Computed values

formula, symmetry, method, result, expt.
calcium ferrite-type SrSc2O4, -, r2SCAN meta-GGA, G-modulus 90.2 GPa; elastic modulus 227 GPa; Poisson's ratio 0.26; ρ_calc 4.60 g/cc; bulk modulus under hydrostatic loading 155 GPa; universal anisotropy index (5G_V/GR + KV/KR − 6) 0.09, density = 4.59 g/cm³
TiRu4Sn3, #139, r2SCAN meta-GGA, G-modulus 92.3 GPa; elastic modulus 241 GPa; Poisson's ratio 0.31; ρ_calc 10.6 g/cc; bulk modulus under hydrostatic loading 209 GPa; universal anisotropy index (5G_V/GR + KV/KR − 6) 0.07, -
MgCoNiIn, #216, r2SCAN meta-GGA, G-modulus 63.0 GPa; elastic modulus 158 GPa; Poisson's ratio 0.26; ρ_calc 7.31 g/cc; bulk modulus under hydrostatic loading 108 GPa; universal anisotropy index (5G_V/GR + KV/KR − 6) 1.2, -
Sr3CuAu2, #62, r2SCAN meta-GGA, G-modulus 17 GPa; elastic modulus 45 GPa, -
Hf4Zr2Mo2ON, #139, r2SCAN meta-GGA, G-modulus 77 GPa; elastic modulus 201 GPa, -
Zr3Ta2SiB8, #187, r2SCAN meta-GGA, G-modulus 196 GPa; elastic modulus 466 GPa, -
epsilon-Cu3Sn, Pmmn, r2SCAN meta-GGA, G-modulus 45 GPa; elastic modulus 121 GPa, "shear modulus = 46.7 GPa (ultrasonic pulse-echo), Young's modulus = 108.3 GPa (293 K, static compression test)"
MgSb4Te7, #164, r²SCAN+rVV10, G-modulus 19.9 GPa; elastic modulus 49.7 GPa; Poisson's ratio 0.25; ρ_calc 6.11 g/cc; bulk modulus under hydrostatic loading 30.5 GPa; universal anisotropy index (5G_V/GR + KV/KR − 6) 1.1, -